First-principles data

r2SCAN predicts that chalcopyrite GaAlAs2 in I-42d has a C33 of 117.9 GPa, a C44 of 58.61 GPa, a Hill-averaged Poisson ratio of 0.247, an empirical-model Hv of 6.917 GPa, a longitudinal sound velocity v_l (polycrystalline) of 5.529 km s⁻¹ and a polycrystalline transverse sound velocity of 3.203 km s⁻¹. PBEsol predicts that tetragonal Ca1 Co2 Ge2 in I4/mmm, no. 139 has a C33 of 163.2 GPa, a C44 of 70.64 GPa, a Hill-averaged Poisson ratio of 0.244, a longitudinal sound velocity v_l (polycrystalline) of 5.550 km s⁻¹, a polycrystalline transverse sound velocity of 3.230 km s⁻¹ and a θ_D from the mean sound velocity of 426.4 K. PBEsol predicts that AlB2-type ZrB₂ (under 5 GPa) has a C33 of 482.7 GPa, a C44 of 281.8 GPa, a Hill-averaged Poisson ratio of 0.141, a longitudinal sound velocity v_l (polycrystalline) of 9.827 km s⁻¹, a polycrystalline transverse sound velocity of 6.350 km s⁻¹ and a θ_D from the mean sound velocity of 966.4 K. When ZrB2 (P6/mmm) at ambient pressure is measured, the Poisson's ratio is 0.11 (polycrystal) and the Debye temperature is 910 K. When ZrB2 (hexagonal, P6/mmm) at ambient pressure is measured, the C33 is 436 GPa and the C44 is 248 GPa. PBE gives tetragonal O6 Sn1 Sr2 Zr1 in P4/mmm, no. 123 a C33 of 297.9 GPa, a C44 of 76.40 GPa, a Hill-averaged Poisson ratio of 0.251, a longitudinal sound velocity v_l (polycrystalline) of 6.876 km s⁻¹, a polycrystalline transverse sound velocity of 3.964 km s⁻¹ and a θ_D from the mean sound velocity of 540.8 K. PBEsol predicts that trigonal Al1 Ga1 P2 in P3m1, no. 156 (ε_biax = -1% in the (0001) plane) has a C33 of 188.1 GPa, a C44 of 38.04 GPa, an energy difference ΔE with respect to the unstrained lattice of 2.538 meV/atom, a mean biaxial stress (tension positive) of -2.003 GPa, a Hill-averaged Poisson ratio of 0.275 and a longitudinal sound velocity v_l (polycrystalline) of 6.862 km s⁻¹. PBEsol predicts that trigonal Cd1 S2 Te1 Zn2 in P3m1, no. 156 has a C33 of 108.6 GPa, a C44 of 20.23 GPa, a Hill-averaged Poisson ratio of 0.329, a longitudinal sound velocity v_l (polycrystalline) of 4.277 km s⁻¹, a polycrystalline transverse sound velocity of 2.161 km s⁻¹ and a θ_D from the mean sound velocity of 250.3 K. PBEsol predicts that hcp Sc in P63/mmc has a C33 of 105.7 GPa, a C44 of 32.57 GPa, a direction-averaged ω_p of 3.935 eV, a Drude plasma frequency for light polarized in the basal plane of 3.218 eV, a ħω_p,c of 5.074 eV and a bulk resistivity × MFP, directional mean of 8.749 10⁻¹⁶ Ω m². Measurements on Sc (P63/mmc) find a C33 of 105.1 GPa (α, close-packed hexagonal, single crystal, 300 K) and a C44 of 27.7 GPa (hcp, single crystal, 298 K). PBEsol gives hexagonal C1 Nb1 Ru1 Zr1 in P-6m2, no. 187 a C33 of 416.3 GPa, a C44 of 55.92 GPa, a Hill-averaged Poisson ratio of 0.326, a longitudinal sound velocity v_l (polycrystalline) of 6.253 km s⁻¹, a polycrystalline transverse sound velocity of 3.174 km s⁻¹ and a θ_D from the mean sound velocity of 436.7 K. PBE gives trigonal Cd1 Mg1 O3 Zn1 in P3m1, no. 156 a C33 of 265.5 GPa and a C44 of 53.98 GPa. r2SCAN predicts that trigonal C1 Hf2 N2 V1 in P3m1, no. 156 has a C33 of 454.6 GPa, a C44 of 187.5 GPa, a direction-averaged ω_p of 4.130 eV, a Drude plasma frequency for light polarized in the basal plane of 4.709 eV, a ħω_p,c of 2.612 eV and a bulk resistivity × MFP, directional mean of 13.09 10⁻¹⁶ Ω m². PBEsol predicts that rhombohedral Na1 Se2 Y1 in R-3m, no. 166 (ε_biax = -0.8% in the (0001) plane) has a C33 of 60.95 GPa, a C44 of 23.95 GPa, an energy difference ΔE with respect to the unstrained lattice of 1.072 meV/atom, a mean biaxial stress (tension positive) of -0.804 GPa, a Hill-averaged Poisson ratio of 0.241 and a longitudinal sound velocity v_l (polycrystalline) of 4.184 km s⁻¹. PBEsol gives wurtzite GaN in P63mc (at 6 GPa) a C33 of 415.0 GPa, a C44 of 91.02 GPa, a Hill-averaged Poisson ratio of 0.287, a longitudinal sound velocity v_l (polycrystalline) of 7.554 km s⁻¹, a polycrystalline transverse sound velocity of 4.130 km s⁻¹ and a θ_D from the mean sound velocity of 615.7 K. When GaN (P63mc) is measured, the Poisson's ratio is 0.23 (biaxial strain, survey of literature data, x-ray lattice strain). When GaN (P63mc) at ambient pressure is measured, the C33 is 398 GPa (single crystal, 300 K), the longitudinal speed of sound is 7.8 km/s (from the single-crystal elastic constants), the transverse speed of sound is 4.444 km/s (single crystal, average of measured single-crystal elastic constants) and the Debye temperature is 600 K (298 K). When GaN (wurtzite, P63mc) at ambient pressure is measured, the C44 is 105 GPa. PBEsol predicts that tetragonal In1 Li1 O2 in I4₁/amd, no. 141 has a C33 of 89.34 GPa, a C44 of 70.48 GPa, a Hill-averaged Poisson ratio of 0.265, a longitudinal sound velocity v_l (polycrystalline) of 5.499 km s⁻¹, a polycrystalline transverse sound velocity of 3.107 km s⁻¹ and a θ_D from the mean sound velocity of 464.0 K. PBEsol gives trigonal Ga2 P1 Sb1 in P3m1, no. 156 a C33 of 144.7 GPa, a C44 of 29.75 GPa, a Hill-averaged Poisson ratio of 0.257, an empirical-model Hv of 5.511 GPa, a longitudinal sound velocity v_l (polycrystalline) of 4.716 km s⁻¹ and a polycrystalline transverse sound velocity of 2.697 km s⁻¹. PBEsol gives alpha-CsHF₂ in I4/mcm, no. 140 a C33 of 40.66 GPa, a C44 of 6.62 GPa, a max. Γ phonon freq. (computed cell) of 1760 cm-1, a Hill-averaged Poisson ratio of 0.331, a longitudinal sound velocity v_l (polycrystalline) of 2.882 km s⁻¹ and a polycrystalline transverse sound velocity of 1.450 km s⁻¹. PBE gives trigonal As2 Ga3 P1 in P3m1, no. 156 a C33 of 139.8 GPa and a C44 of 39.00 GPa.